{"compound": "LaCoNiGe2", "space_group": "I-4m2", "method": "DFT-r2SCAN", "compression modulus [GPa]": 110}
{"compound": "K2InTiCl6", "space_group": "P-1", "method": "r2SCAN+U+rVV10", "electron effective mass mn* (density of states) [mₑ]": 3.9, "electron effective density of states (Nc) at 300 K [per cm³]": 1.9e+20, "E(next same-spin CB) − E(lowest CB) [eV]": 0.03, "energy distance to the bottom of the conduction band of opposite spin [eV]": 0.59, "hole effective mass [mₑ]": 4.2, "mh* (DOS) [mₑ]": 4.4}
{"compound": "Y5SiSe4", "space_group": "I4/m", "method": "DFT-r2SCAN", "ε1 at 633 nm": 3.4, "absorptive part ε2 of the complex permittivity for 633 nm light": 3.3}
{"compound": "Tl2Bi2NpS6", "space_group": "C2/m", "method": "r2SCAN+rVV10", "enthalpy of formation [eV/atom]": -0.9}
{"compound": "cassiterite (tin(IV) oxide)", "system": "point defect V(Sn), at the defect's most favorable μ limit", "method": "r2SCAN with HSE06 band edges", "formation energy at the VBM for charge state +4 [eV]": 6.21, "formation energy at the VBM for charge state +3 [eV]": 6.85, "formation energy at the VBM for charge state +1 [eV]": 7.66, "formation energy at the VBM for charge state 0 [eV]": 9.00, "formation energy at the VBM for charge state -1 [eV]": 11.36, "formation energy at the VBM for charge state -2 [eV]": 13.22}
{"compound": "Ba2Sr2As3", "space_group": "I2_13", "system": "(100) surface plane", "method": "DFT-r2SCAN", "E_vac − EF [eV]": 2.3}
{"compound": "Y2Zr2O7", "space_group": "C2/m", "method": "DFT-r2SCAN", "highest polar longitudinal optical phonon frequency [1/cm]": 910}
{"compound": "Ba2CuAuSb2", "space_group": "P-6m2", "method": "DFT-HSE06", "calculated electronic band gap [eV]": 0.1}
{"compound": "Ba2Ga7Al", "space_group": "P-4m2", "method": "DFT-r2SCAN", "remark": "metallic, and in good metals electrons carry most of the heat", "bulk-to-shear modulus ratio": 1.50, "longitudinal sound velocity [km/s]": 4.20, "transverse sound velocity [km/s]": 2.49, "Debye velocity [km/s]": 2.76, "characteristic Debye temperature Θ [K]": 292, "κ_min [W/mK]": 0.64}
{"compound": "Cs2PbZn2Se3S", "space_group": "Cm", "method": "DFT-r2SCAN", "enthalpy of formation [eV/atom]": -1.0}
{"compound": "Ag4ZrF10", "space_group": "I4/m", "method": "DFT-HSE06", "largest sphere-integrated Ag moment magnitude [Bohr magnetons]": 0.35, "largest sphere-integrated F moment magnitude [Bohr magnetons]": 0.19}
{"compound": "PbSnO3/LaInO3 on PbSnO3(001)", "method": "a dielectric-dependent hybrid + spin-orbit coupling", "remark": "this method failed a lab check: barrier for electrons", "CBM of LaInO3 relative to PbSnO3 [eV]": 1.365}
{"compound": "alpha-quartz SiO2", "space_group": "P3221", "system": "Mg on Si's site next to N on O's site", "method": "DFT-r2SCAN", "remark": "Mg_Si–N_O can rearrange into a lower defect", "Eb ((Mg(Si)–N(O))[−] formed from Mg(Si)[−] + N(O)[0], energy released on pairing) [eV]": 1.10, "Eb ((Mg(Si)–N(O))[2−] formed from Mg(Si)[2−] + N(O)[0], energy released on pairing) [eV]": -0.27}
{"compound": "Nb3Ni", "space_group": "Pm-3n", "system": "(111) surface", "method": "RPA, on RPBE's structures", "CO adsorption energy (RPA) [eV]": -2.23}
{"compound": "Ba2CdO2I2", "space_group": "C2/m", "method": "r2SCAN+rVV10", "hull distance [meV per atom]": 0.0, "cohesive energy per atom [eV/atom]": 4.23, "crystal density [g/cm^3]": 5.66, "ΔEf with SOC [eV/atom]": -2.162}
{"compound": "Er2V2O7", "space_group": "Fd-3m", "system": "j: 0.1, double counting: following, bands: pbesol, kelvin: 600", "method": "PBEsol+DMFT at 600 K with J = 0.1 eV, paramagnetic", "remark": "4f levels left out; 4f moments left out", "paramagnetic DMFT band gap [eV]": 0.8, "largest PM-state long-lived site magnetic moment along one axis calculated with DMFT [Bohr magnetons]": 0.90, "largest equal-time local moment ⟨m_z²⟩^(1/2) from dynamical mean-field theory (DMFT) [Bohr magnetons]": 1.45}
{"compound": "ScHfRu2", "space_group": "P4/mmm", "method": "DFT-r2SCAN", "mean atoms-in-molecules (AIM) basin volume for Sc [Å^3]": 9.8, "mean atoms-in-molecules (AIM) basin volume for Hf [Å^3]": 13.2, "mean atoms-in-molecules (AIM) basin volume for Ru [Å^3]": 21.6}
{"compound": "La4IrAu", "space_group": "P2_1/m", "method": "DFT-r2SCAN", "density of states at the Fermi level [per eV per atom]": 1.10}
{"compound": "monoclinic Nb2O5(001) on an orthorhombic RuSb2(010) substrate", "method": "r2SCAN+rVV10", "work of separation W_sep [J/m²]": 0.302, "smallest cross-interface atomic separation [Å]": 2.09, "dipole potential step across the interface [eV]": 0.463}
{"compound": "H-neodymium borate", "experiment": "volume 12.10 Å³/atom (293 K, diffraction)", "method": "DFT-r2SCAN", "volume [Å³/atom]": 12}
{"compound": "Sc4NiZn2Ga", "space_group": "R-3m", "method": "DFT-r2SCAN", "volume-specific absorption cross-section σ_abs/V of a small sphere in H₂O (400–700 nm) [μm²/μm³]": 15, "volume-specific absorption cross-section σ_abs/V of a small sphere in H₂O (700–1350 nm) [μm²/μm³]": 8.9}
{"compound": "hexagonal Cr2AlC(0001) on a monoclinic LaTaO4(001) substrate", "method": "r2SCAN+rVV10", "remark": "this method failed a lab check: work of separation", "work of separation W_sep [J/m²]": 1.72}
{"compound": "LiCu2PSe4", "space_group": "I-42m", "method": "DFT-r2SCAN", "enthalpy of formation [eV/atom]": -0.4}
{"compound": "ZnInPS", "space_group": "R3m", "system": "at 600 K", "method": "DFT-r2SCAN", "lattice contribution to the thermal conductivity parallel to a [W/mK]": 5.3, "lattice contribution to the b-axis thermal conductivity [W/mK]": 5.3, "c-axis lattice thermal conductivity [W/mK]": 6.3}